crystal	space group	functional	bulk modulus B<sub>0</sub> [GPa]	measured
AgY	#221	PBEsol	76	bulk modulus 70.1 GPa (single crystal, from measured single-crystal elastic constants)